tetragonal Pa1 S4 U1 in I41/amd | HSE06 | computed least direct gap: 1.21 eV
monoclinic Au1 Eu1 Lu1 Te3 in P21/m | HSE06 | computed least direct gap: 0.44 eV
orthorhombic Fe1 Gd3 O6 in Cmc21 | HSE06 | computed least direct gap: 4.45 eV
Ag2TeI4 in I4/m | HSE06 | computed least direct gap: 2.37 eV | computed band gap with spin-orbit coupling: 2.28 eV | computed least direct gap with spin-orbit coupling: 2.30 eV
C8H10O3 in P-1 | HSE06 | computed least direct gap: 4.49 eV | computed band gap with spin-orbit coupling: 4.41 eV
Rb3Cd2FeCl9 in C2/m | r2SCAN+U+rVV10 | computed least direct gap: 2.38 eV
IrTe6Br3 in R-3c | r2SCAN+rVV10 | computed least direct gap: 1.42 eV | computed band gap with spin-orbit coupling: 0.96 eV
monoclinic Li2 Na2 Np1 O4 in C2/m | HSE06 | computed least direct gap: 3.11 eV
CdCl2-type CoCl2 in R-3m, on the r2SCAN+U+rVV10 structure | PBE0 | computed least direct gap: 5.02 eV; vs expt.: optical gap 3.35 eV (single crystal, charge-transfer absorption edge)
cubic Ag1 Cr1 Cs2 I6 in Fm-3m | HSE06 | computed least direct gap: 1.19 eV | computed band gap with spin-orbit coupling: 0.99 eV
orthorhombic ordered Mg0.5Zn0.5O in Pna21 | HSE06 | computed least direct gap: 3.89 eV; vs expt.: Mg0.5Zn0.5O (alloy, P63mc): band gap 4.5 eV (film)
orthorhombic C3H7N2NaO5 in P212121 | r2SCAN+rVV10 | computed least direct gap: 3.88 eV